DFT results

| Crystal | Space group | System | Method | Volume [Å3/atom] | measured |
|---|---|---|---|---|---|
| TaNi2Si2 | Fmmm | - | r2SCAN | 12.7 | - |
| ordered Hf<sub>0.5</sub>Zr<sub>0.25</sub>Ti<sub>0.25</sub>O<sub>2</sub> | Imm2 | - | r2SCAN | 12.1 | - |
| Zr-Ti-Al compound Zr<sub>6</sub>TiAl<sub>5</sub> | Immm | - | r2SCAN | 19.4 | - |
| nickel silicide Ni<sub>3</sub>Si<sub>2</sub> | Cmcm | - | r2SCAN | 11.1 | - |
| gold titanium arsenide AuTi<sub>2</sub>As<sub>3</sub> | P-4m2 | - | HSE06 | 17.1 | - |
| MgIn<sub>2</sub>GeP<sub>4</sub> | I-4 | - | HSE06 | 23.8 | - |
| titanium tantalum nitride TiTa<sub>3</sub>N<sub>4</sub> | Pm-3m | - | r2SCAN | 10.4 | - |
| hafnium platinum vanadium sulfide HfPtVS<sub>6</sub> | P-31c | - | r²SCAN+D3(BJ) | 19.8 | - |
| Mo<sub>2</sub>Cr<sub>4</sub>Ge<sub>3</sub>C<sub>3</sub> | C2/c | - | r2SCAN | 12.4 | - |
| CsPmMgTe3 | P21/m | - | r²SCAN+rVV10 | 39.9 | - |
| beryllium iridium oxide Be<sub>4</sub>IrO<sub>7</sub> | F-43m | - | r2SCAN | 9.0 | - |
| Be<sub>3</sub>ZnPo<sub>4</sub> | Pmn2<sub>1</sub> | - | HSE06+D3 | 25.1 | - |
| zinc indium selenide | P-42m | - | PET-OMat-S (machine-learned potential) | 28.4 | ZnIn2Se4 (I-4): volume = 26.60 Å³/atom (diffraction) |
| barium lead lutetium oxide BaPbLu<sub>4</sub>O<sub>8</sub> | Amm2 | biaxially strained by -1.5% in the (001) plane | CHGNet 0.3.0 (machine-learned potential) | 14.6 | - |
| sodium cadmium manganese chloride Na<sub>2</sub>CdMnCl<sub>6</sub> | R3 | - | rMS-RPBEl | 25.4 | - |
| SrLa3O4Se3 | Amm2 | - | r2SCAN | 21.6 | - |